First-principles data

anti-post-perovskite V₃PN | DFT (r2SCAN) (remark: metallic, and in good metals electrons carry most of the heat) | PBEsol Wiedemann-Franz electronic thermal conductivity κel at 300 K 10 W/m-K | bulk-to-shear modulus ratio 2.06 | speed of longitudinal sound waves 8.27 km/s | transverse speed of sound 4.49 km/s | mean sound velocity vm 5.01 km/s | θD 671 K | minimal lattice thermal conductivity (k_min) 1.9 W/m-K [measured: Debye temperature = 489 K (polycrystal, calorimetric, T^3 term of low-temperature heat capacity)]
tetragonal ordered NiGa₀.₂₅Al₀.₇₅ in P4/mmm | DFT (r2SCAN) (remark: metallic, and in good metals electrons carry most of the heat) | electronic thermal conductivity κe at 300 K estimated using the Wiedemann-Franz law 110 W/m-K | bulk-to-shear modulus ratio 2.36 | speed of longitudinal sound waves 6.41 km/s | transverse speed of sound 3.33 km/s | mean sound velocity vm 3.73 km/s | θD 488 K | minimal lattice thermal conductivity (k_min) 1.4 W/m-K
Ca3Ni3Si2 in Pnma | DFT (r2SCAN) (remark: metallic, and in good metals electrons carry most of the heat) | PBEsol Wiedemann-Franz electronic thermal conductivity κel at 300 K 15 W/m-K | bulk-to-shear modulus ratio 1.61 | speed of longitudinal sound waves 5.29 km/s | transverse speed of sound 3.08 km/s | mean sound velocity vm 3.42 km/s | θD 373 K | minimal lattice thermal conductivity (k_min) 0.85 W/m-K
cubic ordered Ta₀.₂₅Nb₀.₇₅ in Fm3̄m | DFT (r2SCAN) (remark: metallic, and in good metals electrons carry most of the heat) | electronic thermal conductivity κe at 300 K estimated using the Wiedemann-Franz law 40 W/m-K | bulk-to-shear modulus ratio 4.62 | speed of longitudinal sound waves 4.71 km/s | transverse speed of sound 1.93 km/s | mean sound velocity vm 2.18 km/s | θD 248 K | minimal lattice thermal conductivity (k_min) 0.69 W/m-K
Fe3Ge in Pm-3m, at 300 K | DFT (r2SCAN) (remark: metallic, and in good metals electrons carry most of the heat; the lattice part leaves out scattering by electrons, so may be too high) | PBEsol Wiedemann-Franz electronic thermal conductivity κel at 300 K 31 W/m-K | phonon thermal conductivity (κph) 14 W/m-K | lattice thermal conductivity κl in the absence of isotopic disorder 14 W/m-K | lattice thermal conductivity at a grain size of 100 nm 12 W/m-K | lattice thermal diffusivity αL 4.5 mm²/s | isochoric heat capacity per unit volume 3.11 MJ/(m³ K) | heat-capacity-weighted anharmonic linewidth (% of frequency) 0.94
tetragonal Co₄Pt intermetallic in I4/m | DFT (r2SCAN) (remark: metallic, and in good metals electrons carry most of the heat) | PBEsol Wiedemann-Franz electronic thermal conductivity κel at 300 K 160 W/m-K | bulk-to-shear modulus ratio 2.44 | speed of longitudinal sound waves 5.14 km/s | transverse speed of sound 2.65 km/s | mean sound velocity vm 2.96 km/s | θD 387 K | minimal lattice thermal conductivity (k_min) 1.1 W/m-K
A15 Nb₃Te, at 300 K | DFT (r2SCAN) (remark: metallic, and in good metals electrons carry most of the heat; the lattice part leaves out scattering by electrons, so may be too high) | electronic thermal conductivity κe at 300 K estimated using the Wiedemann-Franz law 22 W/m-K | phonon thermal conductivity (κph) 21 W/m-K | lattice thermal conductivity κl in the absence of isotopic disorder 22 W/m-K | lattice thermal conductivity at a grain size of 100 nm 14 W/m-K | lattice thermal diffusivity αL 9.8 mm²/s | isochoric heat capacity per unit volume 2.14 MJ/(m³ K) | heat-capacity-weighted anharmonic linewidth (% of frequency) 0.28
Hf2Rh6C in Fm-3m | DFT (r2SCAN) (remark: metallic, and in good metals electrons carry most of the heat) | electronic thermal conductivity κe at 300 K estimated using the Wiedemann-Franz law 35 W/m-K | bulk-to-shear modulus ratio 2.28 | speed of longitudinal sound waves 5.52 km/s | transverse speed of sound 2.91 km/s | mean sound velocity vm 3.25 km/s | θD 401 K | minimal lattice thermal conductivity (k_min) 1.1 W/m-K
hexagonal manganese germanide (Mn₅Ge₃) in P6₃/mcm, at 300 K | DFT (r2SCAN) (remark: metallic, and in good metals electrons carry most of the heat; the lattice part leaves out scattering by electrons, so may be too high) | PBEsol Wiedemann-Franz electronic thermal conductivity κel at 300 K 7.7 W/m-K | phonon thermal conductivity (κph) 5.4 W/m-K | lattice thermal conductivity κl in the absence of isotopic disorder 5.5 W/m-K | lattice thermal conductivity at a grain size of 100 nm 4.5 W/m-K | lattice thermal diffusivity αL 2.0 mm²/s | isochoric heat capacity per unit volume 2.75 MJ/(m³ K) | heat-capacity-weighted anharmonic linewidth (% of frequency) 1.2
tetragonal calcium iridium silicide (CaIrSi₃) in I4mm | DFT (r2SCAN) (remark: metallic, and in good metals electrons carry most of the heat) | electronic thermal conductivity κe at 300 K estimated using the Wiedemann-Franz law 22 W/m-K | bulk-to-shear modulus ratio 2.51 | speed of longitudinal sound waves 5.47 km/s | transverse speed of sound 2.79 km/s | mean sound velocity vm 3.12 km/s | θD 360 K | minimal lattice thermal conductivity (k_min) 0.92 W/m-K [measured: Debye temperature = 314 K (noncentrosymmetric tetragonal, CeIrSi3 structure type, single crystal, calorimetric, specific heat)]
tetragonal iron gallium germanide (Fe₆GaGe) in P4/mmm | DFT (r2SCAN) (remark: metallic, and in good metals electrons carry most of the heat) | PBEsol Wiedemann-Franz electronic thermal conductivity κel at 300 K 41 W/m-K | bulk-to-shear modulus ratio 2.35 | speed of longitudinal sound waves 5.54 km/s | transverse speed of sound 2.89 km/s | mean sound velocity vm 3.23 km/s | θD 419 K | minimal lattice thermal conductivity (k_min) 1.2 W/m-K
orthorhombic dimolybdenum nitride in Pmmn | DFT (r2SCAN) (remark: metallic, and in good metals electrons carry most of the heat) | electronic thermal conductivity κe at 300 K estimated using the Wiedemann-Franz law 28 W/m-K | bulk-to-shear modulus ratio 2.84 | speed of longitudinal sound waves 7.05 km/s | transverse speed of sound 3.45 km/s | mean sound velocity vm 3.88 km/s | θD 505 K | minimal lattice thermal conductivity (k_min) 1.5 W/m-K
hexagonal erbium nickel phosphide (ErNiP) in P6₃/mmc | DFT (r2SCAN) (remark: metallic, and in good metals electrons carry most of the heat) | electronic thermal conductivity κe at 300 K estimated using the Wiedemann-Franz law 26 W/m-K | bulk-to-shear modulus ratio 1.95 | speed of longitudinal sound waves 5.16 km/s | transverse speed of sound 2.84 km/s | mean sound velocity vm 3.17 km/s | θD 372 K | minimal lattice thermal conductivity (k_min) 0.94 W/m-K
ScRhAu2 in P4/mmm | DFT (r2SCAN) (remark: metallic, and in good metals electrons carry most of the heat) | electronic thermal conductivity κe at 300 K estimated using the Wiedemann-Franz law 46 W/m-K | bulk-to-shear modulus ratio 2.66 | speed of longitudinal sound waves 4.28 km/s | transverse speed of sound 2.14 km/s | mean sound velocity vm 2.40 km/s | θD 281 K | minimal lattice thermal conductivity (k_min) 0.73 W/m-K
hexagonal ThRhGa intermetallic in P6̄2m | DFT (r2SCAN) (remark: metallic, and in good metals electrons carry most of the heat) | electronic thermal conductivity κe at 300 K estimated using the Wiedemann-Franz law 15 W/m-K | bulk-to-shear modulus ratio 3.09 | speed of longitudinal sound waves 4.06 km/s | transverse speed of sound 1.93 km/s | mean sound velocity vm 2.17 km/s | θD 237 K | minimal lattice thermal conductivity (k_min) 0.59 W/m-K
tetragonal palladium tin selenide (Pd₅SnSe₂) in I4/mmm | r2SCAN+rVV10 (remark: metallic, and in good metals electrons carry most of the heat) | κe at 300 K (Wiedemann–Franz, r2SCAN) 16 W/m-K | bulk-to-shear modulus ratio 1.75 | speed of longitudinal sound waves 3.43 km/s | transverse speed of sound 1.95 km/s | mean sound velocity vm 2.17 km/s | θD 246 K | minimal lattice thermal conductivity (k_min) 0.59 W/m-K
rhombohedral PrAu₃Al₇ intermetallic in R3̄c | DFT (r2SCAN) (remark: metallic, and in good metals electrons carry most of the heat) | electronic thermal conductivity κe at 300 K estimated using the Wiedemann-Franz law 44 W/m-K | bulk-to-shear modulus ratio 1.54 | speed of longitudinal sound waves 5.20 km/s | transverse speed of sound 3.06 km/s | mean sound velocity vm 3.40 km/s | θD 384 K | minimal lattice thermal conductivity (k_min) 0.91 W/m-K
monoclinic CuAl intermetallic in Cm | DFT (r2SCAN) (remark: metallic, and in good metals electrons carry most of the heat) | electronic thermal conductivity κe at 300 K estimated using the Wiedemann-Franz law 87 W/m-K | bulk-to-shear modulus ratio 2.17 | speed of longitudinal sound waves 6.05 km/s | transverse speed of sound 3.23 km/s | mean sound velocity vm 3.61 km/s | θD 456 K | minimal lattice thermal conductivity (k_min) 1.3 W/m-K
orthorhombic LaZn₂ intermetallic in Imma | DFT (r2SCAN) (remark: metallic, and in good metals electrons carry most of the heat) | electronic thermal conductivity κe at 300 K estimated using the Wiedemann-Franz law 8.9 W/m-K | bulk-to-shear modulus ratio 2.68 | speed of longitudinal sound waves 3.36 km/s | transverse speed of sound 1.68 km/s | mean sound velocity vm 1.88 km/s | θD 200 K | minimal lattice thermal conductivity (k_min) 0.47 W/m-K
orthorhombic K₂Au₃ intermetallic in Immm | DFT (r2SCAN) (remark: metallic, and in good metals electrons carry most of the heat) | electronic thermal conductivity κe at 300 K estimated using the Wiedemann-Franz law 45 W/m-K | bulk-to-shear modulus ratio 2.43 | speed of longitudinal sound waves 2.75 km/s | transverse speed of sound 1.42 km/s | mean sound velocity vm 1.58 km/s | θD 157 K | minimal lattice thermal conductivity (k_min) 0.34 W/m-K